DFT results

C10H17N3O5S (P2_1, no. 4) by r²SCAN+rVV10 => mean atomic volume 9 Å³ per atom
Sc3C2Ge (P63/mmc) by PBEsol => mean atomic volume 15 Å³ per atom
SbGa3P3As (R3m, no. 160) by r²SCAN => mean atomic volume 23 Å³ per atom
Ti2WCu6 (P6/mmm) by r²SCAN => mean atomic volume 13 Å³ per atom
BiNbO4 (Cmc2_1, no. 36) by r²SCAN => mean atomic volume 14 Å³ per atom [measured: BiNbO4 (P-1): volume 13.55 Å³/atom (diffraction)]
C15H18N4 (P-1, no. 2) by r²SCAN+rVV10 => mean atomic volume 9 Å³ per atom
K2Ba2BiSb (P-4m2, no. 115), (100) in-plane biaxial strain of -2.25% by r²SCAN+D3(BJ)-ATM => mean atomic volume 46 Å³ per atom
InMo3Se3 (P63/m) by r²SCAN+rVV10 => mean atomic volume 22 Å³ per atom
Ti4IrGa (C2/m, no. 12) by r²SCAN => mean atomic volume 16 Å³ per atom
Mg5CuGa2 (P63/mmc) by r²SCAN => mean atomic volume 20 Å³ per atom
Cu3Hg2I7 (C2221) by r²SCAN+rVV10 => mean atomic volume 33 Å³ per atom
CaGe2As2 (C2/m) by rVV10 => mean atomic volume 24 Å³ per atom
BaCrSn2F8 (P-1, no. 2) by r²SCAN+U+rVV10 => mean atomic volume 15 Å³ per atom
DyCuSn (P6_3mc, no. 186) by r²SCAN => mean atomic volume 21 Å³ per atom
Bi2SeS2 (R-3m, no. 166) by r²SCAN+rVV10 => mean atomic volume 27 Å³ per atom
BaCaGeO4 (P2_1/m, no. 11) by r²SCAN => mean atomic volume 16 Å³ per atom
CaLa2Te3 (P-3m1, no. 164) by LDA => mean atomic volume 31 Å³ per atom
Zn2AuAlTe4 (I-42m) by r²SCAN => mean atomic volume 29 Å³ per atom
C3H3O2N4I (P-1) by r²SCAN+rVV10 => mean atomic volume 12 Å³ per atom [measured: volume 13.07 Å³/atom (150 K, diffraction)]
MoSe1.879Te0.121 (R3m), random alloy by r²SCAN+rVV10 => mean atomic volume 21 Å³ per atom
FeAsF6 (R-3, no. 148) by r²SCAN (remark: not the ground state; doubtful: two programs disagree under PBEsol) => mean atomic volume 13 Å³ per atom
KLaS2 (R-3m) by r²SCAN => mean atomic volume 29 Å³ per atom [measured: volume 28.79 Å³/atom (300 K, diffraction)]
C8H18N3S3V (P2_1, no. 4) by r²SCAN+rVV10 => mean atomic volume 9 Å³ per atom
CH5NSe2 (Pc, no. 7), P = 4 GPa by r²SCAN+D3(BJ) => mean atomic volume 12 Å³ per atom